UMn2Ge2 [I4/mmm, no. 139] (+3.6% equibiaxial strain in (001)) was studied in HISS, where its computed band gap E_g equals 0.0 eV. When unstrained UMn2Ge2 (ThCr2Si2 type, I4/mmm) is measured, the band gap is 0 eV (a metal, no gap). Within r2SCAN+rVV10, KTl2OsCl8 [P2/m, no. 10] is found to have a conduction-band effective mass of 5.60 m₀. Beryllium at the gallium position neighboring a gallium vacancy in hexagonal gallium mononitride was studied in DFT (r2SCAN) (remark: Be_Ga–v_Ga(+1) can rearrange into a lower defect; the host may rearrange around Be_Ga–v_Ga(+1); Be_Ga–v_Ga can rearrange into a lower defect), where its binding energy of the complex (positive = bound) for (Be_Ga-V_Ga)^• formed from Be_Ga^× + V_Ga^• equals 0.40 eV. Cd2Sb2O7 (cadmium pyroantimonate) [Fd-3m, no. 227] was studied in DFT (r2SCAN), where its formation energy from the elements equals -1.5 eV atom⁻¹. Within PBE0, sulfur at the oxygen position neighboring tungsten at the hafnium position in baddeleyite-type hafnium dioxide (remark: S_O–W_Hf(+8) may not be converged; S_O–W_Hf(+6) may not be converged; the host may rearrange around S_O–W_Hf(+6); the host may rearrange around S_O–W_Hf(+8); a level of S_O–W_Hf may be missing) is found to have a (8+/6+) thermodynamic transition level above the valence band edge of 1.04 eV. Within r2SCAN+rVV10, AgSn2SbSe4 [P2/m, no. 10] (remark: metallic, and in good metals electrons carry most of the heat) is found to have a Pugh's ductility index (B/G) of 2.62, a longitudinal elastic wave velocity (v_l) of 3.79 km/s, a transverse acoustic velocity of 1.91 km/s, a mean sound speed of 2.14 km/s, a Debye temperature of 218 K and a minimal lattice thermal conductivity (k_min) of 0.50 W/(m K). InSb3S6 [P21/m] was studied in DFT (r2SCAN), where its ε_inf equals 9.28. CaNi3Al2 [P6/mmm, no. 191] was studied in DFT (LDA), where its DOS near E_F (about ±0.4 eV) equals 0.441 states/eV per atom. Within DFT (r2SCAN), La3Ag2Sn [Cmmm, no. 65] is found to have an interband ε_2 at 3 eV of 11 and an interband ε_2 at 5 eV of 7.6. Within DFT (r2SCAN), Y8GeAs3Se4 [R-3m, no. 166] is found to have an interband ε_2 at 3 eV of 7.3 and an interband ε_2 at 5 eV of 7.9. Within r2SCAN+rVV10 with HSE06 band edges, tetragonal ZnSnAs2 (100) with a tetragonal MgSiAs2 (001) overlayer (remark: not checked against measurements) is found to have a band offset VBM(film) − VBM(substrate) of -0.48 eV and a band offset CBM(film) − CBM(substrate) of 0.64 eV. Within DFT (r2SCAN), BaPtGe3 [I4mm, no. 107] is found to have a λ of 0.40, a relative contribution of the three lowest phonon branches to λ of 23 %, a superconducting critical temperature T_c of 0.27 K, an anisotropic superconducting transition temperature of 0.28 K, a critical temperature T_c estimated with McMillan's equation of 0.31 K and a T_c^AD of 0.31 K. Ta2V3Si [R-3m, no. 166] was studied in DFT (r2SCAN), where its interband ε_2 at 0.5 eV equals 125, its interband ε_2 at 0.75 eV equals 67, its interband ε_2 at 1 eV equals 34, its interband ε_2 at 1.25 eV equals 32, its interband ε_2 at 1.5 eV equals 30 and its interband ε_2 at 2 eV equals 29. Within r2SCAN+rVV10, TlAgPSe3 [P21/c, no. 14] is found to have a minimum P–Se interatomic distance of 2.18 angstrom, a minimum Ag–Se interatomic distance of 2.61 angstrom and a minimum Tl–Se interatomic distance of 3.11 angstrom. V3Rh2Pt [Imma] was studied in DFT (r2SCAN), where its μ_0M_s equals 0.045 T and its spin polarization at E_F equals -6 %. CuCo3(PO4)4 [Pm, no. 6] was studied in DFT (r2SCAN), where its minimum P–O interatomic distance equals 1.50 angstrom, its minimum Cu–O interatomic distance equals 1.81 angstrom and its minimum Co–O interatomic distance equals 1.84 angstrom. HfNI (hafnium nitride iodide) [R-3m, no. 166] (T = 300 K) was studied in r2SCAN+rVV10, where its phonon frequency at which cumulative κ_lat reaches 50% of the total equals 69 1/cm and its phonon frequency at which cumulative κ_lat reaches 90% of the total equals 124 1/cm. Within r2SCAN+rVV10 with HSE06 band edges, fluorine at the selenium position in CsCdAsSe3 [P21/c, no. 14] (4e (0.21, 0.11, 0.47), under optimal growth conditions for forming this defect) (remark: further charges may be stable) is found to have a midgap formation energy of 1.45 eV. L21 ZrNi2In was studied in RPA@r2SCAN, where its formation energy from the elements equals -0.5 eV atom⁻¹. Within r2SCAN+D3(BJ), TeP2O6F2 [P-3, no. 147] is found to have a conduction-band effective mass of 1.19 m₀. Within hybrid DFT (HSE06), the (11-20) surface of PdNiCuIn2 [P3m1, no. 156] (film thickness 8.6 Å) (remark: doubtful: it includes the strain energy of another functional's geometry) is found to have a γ_surf of 1.0 J/m². K2PbNiF6 [Pmmn, no. 59] was studied in r2SCAN+U, where its mean Bader basin volume V_Bader of K equals 20.3 Å^3, its mean Bader basin volume V_Bader of Pb equals 22.2 Å^3, its mean Bader basin volume V_Bader of Ni equals 8.7 Å^3 and its mean Bader basin volume V_Bader of F equals 15.8 Å^3. spinel Y2CdSe4 [Fd-3m] was studied in r2SCAN+rVV10, where its V/N equals 28 A^3/atom. Within r2SCAN+rVV10, C16H20BrN [P21, no. 4] is found to have an electron occupation of the 4p subshell per bromine atom of 5.0 and a band center ε_4p − E_VBM of occupied Br states of -2.37 eV. Within DFT (r2SCAN), Y2Co2AlSn3 [Cm, no. 8] is found to have a ⟨q_Bader⟩(Y) of 1.59 e, a ⟨q_Bader⟩(Co) of -1.28 e, a ⟨q_Bader⟩(Al) of 0.97 e and a ⟨q_Bader⟩(Sn) of -0.53 e. LiNbO3-type magnesium titanium trioxide (-0.5% [0001] uniaxial strain) was studied in SCAN, where its V/N equals 10 A^3/atom. As measured, unstrained MgTiO3 (R-3) has a volume of 10.25 Å³/atom (diffraction). Within DFT (PBEsol), LaNiGe2Sn [I4mm, no. 107] (in the unit cell of LaPtGe2Sn) (remark: without LO-TO splitting) is found to have a maximum zone-center phonon frequency (no LO-TO splitting) of 207 1/cm. Within hybrid DFT (HSE06), C14H12N2S4 [P21/c, no. 14] is found to have a computed band gap E_g of 4.1 eV. Within hybrid DFT (HSE06), hafnium at the aluminum position in a-O57.14Al28.57Mg14.29 (average over sites) (remark: this method missed its lab check; a learned potential made the glass) is found to have an E_vert(0→+1) referenced to the valence band maximum of 3.18 eV, an E_C − E_t, vertical transition 0 → +1 of 2.00 eV, an E_vert(-1→0) referenced to the valence band maximum of 3.51 eV and an E_C − E_t, vertical transition -1 → 0 of 1.65 eV. Within DFT (r2SCAN), Tl4PbCdO8 [R3m] is found to have a Tl 6s projected DOS at the Fermi level (states/eV per Tl atom) of 0.051, a Tl 6p projected DOS at the Fermi level (states/eV per Tl atom) of 0.009, a Pb 6s projected DOS at the Fermi level (states/eV per Pb atom) of 0.022, a Pb 6p projected DOS at the Fermi level (states/eV per Pb atom) of 0.009, a Cd 4d projected DOS at the Fermi level (states/eV per Cd atom) of 0.00 and an O 2p projected DOS at the Fermi level (states/eV per O atom) of 0.037. Within r2SCAN+D3(BJ), In2Te2S3 [C2/m, no. 12] is found to have a m_h* (harmonic average over directions) of 0.246 m₀. Within hybrid DFT (HSE06), FrHg [Cmcm, no. 63] is found to have a computed band gap E_g of 0.0 eV.